Calculated properties

zinc-blende InP (space group F-43m) by BLYP => mean atomic volume 28.5 Å3/atom; vs experimental value: volume = 25.41 Å³/atom (diffraction)
TaMo3 (space group Cmmm) by DFT (PBEsol) => mean atomic volume 15.9 Å3/atom
cristobalite-type BPO4 (space group I-4), external pressure of 3 GPa by PET-OMat-S (machine-learned potential) => mean atomic volume 10.5 Å3/atom; vs experimental value: BPO4 (I-4) at ambient pressure: volume = 10.38 Å³/atom (diffraction)
URh2Si2 (space group I4/mmm) by DFT (PBE) => mean atomic volume 16.3 Å3/atom; vs experimental value: volume = 15.94 Å³/atom (diffraction)
CsNaH2 (space group P4/nmm) by r2SCAN+rVV10 => mean atomic volume 21.9 Å3/atom
LaYAl2O6 (space group C2/c), non-spin-polarized by DFT (PBE) => mean atomic volume 13.7 Å3/atom
KCu2VSe4 (space group Ama2) by r2SCAN meta-GGA => mean atomic volume 24.8 Å3/atom; vs experimental value: volume = 24.37 Å³/atom (293 K, diffraction)
PdCl2 (space group P42/m) by r2SCAN+rVV10 => mean atomic volume 23.7 Å3/atom; vs experimental value: PdCl2 (Pnnm): volume = 23.33 Å³/atom (diffraction)
SbOCl (space group Pnma) by r2SCAN+D4 => mean atomic volume 22.2 Å3/atom; vs experimental value: SbOCl (P21/c): volume = 22.66 Å³/atom (diffraction)
BiSb3SeTe5 (space group R3m) by PET-MAD-S 1.6+D3(BJ) (machine-learned potential) => mean atomic volume 32.3 Å3/atom
ordered Mg0.5Zn0.5O (space group P-4m2) by PET-OMat-S+D3(BJ) (machine-learned potential) => mean atomic volume 12.0 Å3/atom
ordered Sn0.5Ge0.5O2 (space group Cmmm), (001) plane strained biaxially by +3% by rigid-ion Morse (force field) => mean atomic volume 11.1 Å3/atom
TlI (space group Cmcm) by PET-OMat-S (machine-learned potential) => mean atomic volume 42.4 Å3/atom; vs experimental value: volume = 38.86 Å³/atom (diffraction)
Li4MgP2 (space group R-3m) by HSE06 hybrid DFT => mean atomic volume 14.8 Å3/atom
TiAu2 (space group I4/mmm) by DFT (PBE) => mean atomic volume 17.2 Å3/atom; vs experimental value: volume = 16.74 Å³/atom (diffraction)
ordered AlP0.5As0.5 (space group P3m1), (11-20) plane strained biaxially by -1.2% by PET-OMat-S+D3(BJ) (machine-learned potential) => mean atomic volume 21.1 Å3/atom
hcp Mg, external pressure of 4 GPa by DFT (PBEsol) => mean atomic volume 20.6 Å3/atom; vs experimental value: Mg (P63/mmc) at ambient pressure: volume = 23.24 Å³/atom (diffraction)
KAg2F7 (space group C2) by r2SCAN meta-GGA => mean atomic volume 15.8 Å3/atom
MgFe2AsN (space group Cmcm) by r2SCAN meta-GGA => mean atomic volume 13.2 Å3/atom
Ba2SnSb4 (space group P-4m2) by DFT (PBE) => mean atomic volume 36.3 Å3/atom
211 MAX phase Ti2AlC, external pressure of 10 GPa by DFT (PBEsol) => mean atomic volume 12.8 Å3/atom
NiRuSb2 (space group P21/m) by r2SCAN+rVV10 => mean atomic volume 17.7 Å3/atom
KCoTaCl7 (space group P42/mmc) by r2SCAN+rVV10 => mean atomic volume 23.8 Å3/atom
B2 RhIn by DFT (PBE) => mean atomic volume 17.0 Å3/atom; vs experimental value: volume = 16.32 Å³/atom (diffraction)